DFT results

- ScCo2 (Fd-3m): r²SCAN mean atomic volume 13.7 Å3/atom; vs experiment: volume 13.63 Å³/atom (diffraction)
- SnSrS<sub>2</sub> (P4/mmm, tetragonal): PBEsol mean atomic volume 25.2 Å3/atom
- Ga2B5N6P (R3m), -1% biaxial strain in the (0001) plane: PBEsol mean atomic volume 8.1 Å3/atom
- face-centered cubic iridium, (110) plane strained biaxially by +1.5%: PET-OMAD-S (machine-learned potential) mean atomic volume 14.4 Å3/atom; vs experiment: unstrained Ir (Fm-3m): volume 14.15 Å³/atom (diffraction)
- C14 zirconium dialuminide: r²SCAN mean atomic volume 17.6 Å3/atom
- AlPd<sub>2</sub>Ni<sub>4</sub>Ti<sub>5</sub> (Imm2, orthorhombic): EAM (force field) mean atomic volume 15.0 Å3/atom
- K<sub>2</sub>Ge<sub>2</sub>Br<sub>4</sub>ICl (Pm, monoclinic): PBEsol mean atomic volume 33.2 Å3/atom
- CoRhIr4 (Cmc21): r²SCAN mean atomic volume 13.7 Å3/atom
- ZrHfSrBaO<sub>6</sub> (F-43m, cubic): r²SCAN mean atomic volume 14.4 Å3/atom
- Ir<sub>3</sub>Tm<sub>2</sub>Ho<sub>2</sub> (R-3m, rhombohedral): r²SCAN mean atomic volume 21.5 Å3/atom
- Cu<sub>3</sub>RhLa<sub>4</sub> (Pmm2, orthorhombic): r²SCAN mean atomic volume 24.7 Å3/atom
- AlPt<sub>3</sub>Ca<sub>2</sub>Ge<sub>4</sub> (P-4m2, tetragonal): r²SCAN mean atomic volume 18.8 Å3/atom
- Zn<sub>4</sub>Ag<sub>5</sub>Ta (P4/mmm, tetragonal): r2SCAN+rVV10 mean atomic volume 15.6 Å3/atom
- MnPt (P4/mmm, tetragonal), uniaxial [001] strain of -1.6%: PBEsol mean atomic volume 13.9 Å3/atom; vs experiment: unstrained MnPt (P4/mmm): volume 14.66 Å³/atom (diffraction)
- Ni<sub>3</sub>Sc (Pm-3m, cubic): r²SCAN mean atomic volume 12.4 Å3/atom
- magnesium sesquicarbide (Mg<sub>2</sub>C<sub>3</sub>) (C2/m, monoclinic): BLYP mean atomic volume 11.3 Å3/atom
- BiNaSTe (R3m, rhombohedral): WC mean atomic volume 27.8 Å3/atom
- W<sub>7</sub>Ta (P4/mmm, tetragonal): GFN1-xTB (tight binding) mean atomic volume 16.6 Å3/atom
- Cu<sub>2</sub>TlRb<sub>2</sub>Cl<sub>6</sub> (P-1, triclinic): r2SCAN+rVV10 mean atomic volume 28.6 Å3/atom
- Cd<sub>2</sub>P<sub>3</sub>I (C2/c, monoclinic): r²SCAN mean atomic volume 24.2 Å3/atom; vs experiment: Cd2P3I (Cc): volume 23.74 Å³/atom (diffraction)
- Hg<sub>2</sub>Cd<sub>3</sub>STe<sub>4</sub> (Imm2, orthorhombic): Stillinger-Weber (force field) mean atomic volume 31.9 Å3/atom
- InGa<sub>2</sub>B<sub>2</sub>Bi<sub>5</sub> (R3m, rhombohedral): PET-MAD-S 1.6 (machine-learned potential) mean atomic volume 28.5 Å3/atom
- MoTi<sub>3</sub>N<sub>4</sub> (P-6m2, hexagonal): PBEsol mean atomic volume 9.6 Å3/atom
- Al<sub>3</sub>CuAg<sub>2</sub> (P3m1, trigonal): PBEsol mean atomic volume 15.3 Å3/atom
- PdP<sub>2</sub>O<sub>6</sub> (Pmna, orthorhombic): r²SCAN mean atomic volume 13.6 Å3/atom; vs experiment: volume 13.41 Å³/atom (diffraction)
- NiPd<sub>2</sub>PtGe<sub>4</sub> (Pm, monoclinic), uniaxial [001] strain of +3%: r²SCAN mean atomic volume 15.7 Å3/atom
- Au<sub>2</sub>P<sub>2</sub>S<sub>6</sub> (C2/c, monoclinic): LAK mean atomic volume 29.7 Å3/atom
- Pt<sub>3</sub>YP (P4mm, tetragonal), (001) plane strained biaxially by -3%: r2SCAN+SOC mean atomic volume 16.7 Å3/atom
- C<sub>26</sub>H<sub>12</sub>Br<sub>4</sub>FeO<sub>2</sub>S<sub>12</sub> (C2/c, monoclinic), (001) plane strained biaxially by -2%: r2SCAN+D3(BJ) mean atomic volume 14.8 Å3/atom; vs experiment: unstrained C26H12Br4FeO2S12 (C2/c): volume 15.47 Å³/atom (296 K, diffraction)
- Sn<sub>5</sub>SrTe<sub>6</sub> (C2/m, monoclinic): r2SCAN+rVV10+SOC mean atomic volume 32.8 Å3/atom
- MoLi<sub>3</sub>O<sub>4</sub> (I-42m, tetragonal): r2SCAN+U mean atomic volume 9.0 Å3/atom
- MnAg<sub>2</sub>SrS<sub>4</sub> (I-42m, tetragonal): r²SCAN mean atomic volume 21.7 Å3/atom